Task: estimate the r2SCAN meta-GGA result for CuNiSeS (space group R3m).
Answer: mean Bader basin volume (Cu) 13.1 Å³, mean Bader basin volume (Ni) 13.0 Å³, mean Bader basin volume (Se) 24.6 Å³ and mean Bader basin volume (S) 22.0 Å³

Task: estimate the DFT (PBEsol) result for an antimony substitutional on silicon (site 2 of 2) in BaSrMg2Si2 (space group P4mm) (site fraction 1/16) (remark: doubtful).
Answer: density of states within about 0.4 eV of the Fermi level 0.278 states/eV per atom

Q: What does r2SCAN+D3(BJ)-ATM give for ScAuF4 (space group P4/mmm) (remark: without LO-TO splitting)?
A: The highest zone-center phonon frequency is 466 cm⁻¹.

Q: What does HSE06+D3(BJ) give for Hf2ZrSe3Te3 (space group P3m1) (on the lattice of Hf2TiSe3Te3)?
A: The calculated band gap is 0.0 eV.

Task: estimate the r2SCAN+rVV10 result for BaSrCa2S4 (space group Imma).
Answer: electron density of states mass 0.46 m_e, effective density of conduction states at 300 K 7.9e+18 per cm³, distance to the next conduction band 0.10 eV, hole mass 0.91 m_e, hole density of states mass 1.2 m_e and effective density of valence states at 300 K 3.3e+19 per cm³

Q: What does r2SCAN with HSE06 band edges give for a phosphorus interstitial in Ca3InP3 (space group Pnma) (optimal growth conditions for forming the defect) (remark: further charges may be stable)?
A: The formation energy with Fermi level at valence band top (charge +3) is 0.53 eV, the formation energy with Fermi level at valence band top (charge +2) is 0.77 eV, the formation energy with Fermi level at valence band top (charge +1) is 1.03 eV, the formation energy with Fermi level at valence band top (charge 0) is 1.67 eV, the formation energy with Fermi level at valence band top (charge -1) is 3.02 eV and the formation energy with Fermi level at valence band top (charge -2) is 5.08 eV.

Q: What does G₀W₀@HSE06 with spin-orbit coupling give for W2Al4Si (space group C2/m) (start: HSE06)?
A: The margin of the class by G0W0 is 0.29 eV, the inversion energy by G0W0 (negative if inverted) is -0.29 eV and the lasting inversion energy by G0W0 is -0.29 eV.

Task: estimate the HSE06 hybrid DFT result for CsAgHgS2 (space group Cmme).
Answer: calculated least direct gap 2.70 eV, calculated band gap with spin-orbit coupling 2.28 eV and calculated least direct gap with spin-orbit coupling 2.68 eV

Task: estimate the HSE06 hybrid DFT result for a tin substitutional on indium in MgInAlTe4 (space group I-4).
Answer: transition level above valence band (+1/0) 1.30 eV, transition level below conduction band (+1/0) 0.88 eV, transition level above valence band (0/-1) 1.51 eV and transition level below conduction band (0/-1) 0.68 eV

Task: estimate the r2SCAN meta-GGA result for CaAcAsH2 (space group Cmcm).
Answer: energy above hull 15 meV/atom, cohesive energy 3.73 eV/atom, density 5.84 g/cm³ and formation energy with spin-orbit coupling -1.100 eV/atom

Task: estimate the r2SCAN meta-GGA result for electron self-trapping in zircon-type ZrSiO4.
Answer: trapping energy 0.57 eV, level below conduction band 1.35 eV, distortion energy 0.78 eV and hopping barrier 0.19 eV

As measured, TaNi2 (I4/mmm) has a volume of 13.11 Å³/atom (diffraction).
Q: What does DFT (PBEsol) give for TaNi2 (space group P6/mmm)?
A: The volume is 13 Å³ per atom.